Simulation summary

Q: What does r2SCAN meta-GGA give for germanous oxide (space group P212121, orthorhombic)?
A: The lattice thermal conductivity κ_a at room temperature from r2SCAN BTE calculations is 2.73 W/(m·K), the b-axis lattice thermal conductivity at room temperature from the Boltzmann transport equation with r2SCAN is 2.59 W/(m·K), the lattice contribution to the c-axis thermal conductivity at room temperature from Boltzmann transport theory at the r2SCAN level is 2.60 W/(m·K), the r2SCAN BTE mean free path Λ_50 at 50% thermal conductivity accumulation at room temperature is 18.3 nm, the average LTC at room temperature excluding isotope scattering, from r2SCAN Boltzmann transport calculations is 2.68 W/(m·K) and the 4ph scattering rate Γ_4ph normalised by the total rate for heat-carrying modes at room temperature (BTE with r2SCAN force constants) is 5.9 %.

Q: What does r²SCAN, against HSE06's band edges give for a Bi_Hf center in Sc4Hf3O12 (space group P-1, triclinic)?
A: The position of the defect's donor level below E_CBM is 3.95 eV, the acceptor level position above E_v is 2.07 eV and the ionisation energy of the defect's deepest level with respect to the closer band edge is 2.07 eV.

Q: What does HSE06 hybrid DFT give for T-lanthanum copper oxide (space group I4/mmm, tetragonal)?
A: The theoretical direct gap E_g^dir is 3.18 eV.

Q: What does HSE06 + spin-orbit coupling give for rock-salt lead monoselenide?
A: The intrinsic S at room temperature (DOS scattering model) is -18 uV/K, the intrinsic S at T = 600 K (DOS scattering model) is -20 uV/K and the intrinsic S at T = 900 K (DOS scattering model) is -27 uV/K.

Task: estimate the r2SCAN meta-GGA result for Co5In (space group Cmmm).
Answer: volume-normalised absorption cross-section of a small spherical particle in water over 400–700 nm 20 μm²/μm³ and volume-normalised absorption cross-section of a small spherical particle in water over 700–1350 nm 4.4 μm²/μm³

Q: What does r²SCAN+rVV10 give for Ba3InSb3 (space group Cmce, orthorhombic)?
A: The conduction-band density-of-states effective mass is 0.47 m0, the conduction-band effective DOS at room temperature is 8.2e+18 per cm³, the energy separation between the two lowest conduction bands is 0.28 eV, the hole effective mass is 0.52 m0, the valence-band density-of-states effective mass is 0.63 m0 and the 300 K effective density of valence-band states N_V is 1.3e+19 per cm³.

Q: What does r2SCAN meta-GGA give for PbSnMgTe3 (space group Imm2)?
A: The heat of formation is -0.56 eV per atom.

Q: What does r²SCAN+U give for FeMoO4F (space group C2/c, monoclinic)?
A: The convex hull distance ΔE_hull is 3 meV atom⁻¹ and the crystallographic density D_x is 3.87 g/cm^3.

Q: What does r²SCAN+rVV10 give for TlCeP2S7 (space group P21/c, monoclinic)?
A: The average Bader volume of Tl is 31.0 Å^3, the average Bader volume of Ce is 20.0 Å^3, the average Bader volume of P is 10.0 Å^3 and the average Bader volume of S is 28.2 Å^3.

Task: estimate the r2SCAN meta-GGA result for calcium pyrotantalate (space group Fd-3m, cubic) (remark: without LO-TO splitting).
Answer: highest phonon wavenumber at q = 0 (without LO–TO splitting) 911 1/cm

Task: estimate the optB88-vdW result for chalcopyrite AgFeSe2.
Answer: theoretical direct gap E_g^dir 0.41 eV

Task: estimate the r²SCAN+rVV10 with HSE06 band edges result for NiSb(0001) on top of RuGe(100) (remark: this method failed a lab check: a barrier's change between two metals on one substrate).
Answer: n-type Schottky barrier height 0.34 eV and p-type Schottky barrier height 0.21 eV

Task: estimate the r²SCAN+rVV10 result for a (121)-oriented surface of olivine-type Mg2SnSe4 (terminated by Se (out of 3 Se), with 2 Se (out of 3 Se) and Se beneath).
Answer: position of filled surface states above the valence band edge 0.35 eV and mean in-plane tensile surface stress 0.5 N/m

Q: What does PET-OMat-S+D3(BJ) (machine-learned potential) give for InSiTe2S (space group C2) (remark: without LO-TO splitting)?
A: The highest phonon wavenumber at q = 0 (without LO–TO splitting) is 528 1/cm.

Q: What does r2SCAN meta-GGA give for a chemically disordered alloy of Y0.1In0.9TaO4 (space group P2/c, monoclinic)?
A: The average nearest-neighbor distance d(Y–O) is 2.26 Å and the average nearest-neighbor distance d(In–O) is 2.17 Å.

Task: estimate the PET-OMat-S (machine-learned potential) result for Sr3BrCl5 (space group Amm2).
Answer: bulk modulus K 24 GPa

Task: estimate the r²SCAN+U result for Bi2MnInO6 (space group P1, triclinic).
Answer: depth of the other spin channel's band edge below the valence band maximum 0.62 eV and opposite-spin conduction band edge above the CBM 1.18 eV

Task: estimate the BEEF-vdW result for a (001)-oriented surface of Ru2O5 (space group C2/m, monoclinic) (9.7 Å thick).
Answer: E_vac − E_F 6.87 eV

Task: estimate the r2SCAN meta-GGA result for MnCoSi2 (space group P4/mmm, tetragonal).
Answer: interband contribution to ε_2 at 3 eV 12 and interband contribution to ε_2 at 5 eV 8.0

Task: estimate the DFT-LDA result for stannous iodide (space group Pnma, orthorhombic).
Answer: theoretical bandgap 1.74 eV
Experiment gives SnI2 (C2/m) an optical gap of 2.57 eV (the direct exciton band, at 13 K, by polarised reflectivity, on a single crystal).

Q: What does r2SCAN meta-GGA give for MoCoNi2 (space group I-4m2, tetragonal)?
A: The volume-normalised absorption cross-section of a small spherical particle in water over 400–700 nm is 6.5 μm²/μm³ and the volume-normalised absorption cross-section of a small spherical particle in water over 700–1350 nm is 2.7 μm²/μm³.

Task: estimate the r2SCAN meta-GGA result for PtRhO4 (space group I41md, tetragonal).
Answer: magnetization M 0.14 μ_B/atom

Q: What does the study of adsorption in HSE06+D4 (starting from r²SCAN's structures) give for a (101)-oriented surface of ZnSc2Se4 (space group Pnma, orthorhombic) (slab: large)?
A: The E_ads of CO (HSE06+D4) is -0.69 eV.

Task: estimate the r²SCAN+rVV10 result for the Cu(100)/RuAs2(101) interface.
Answer: minimum distance across the interface d_min 2.32 Å and interface dipole potential step ΔV -0.10 eV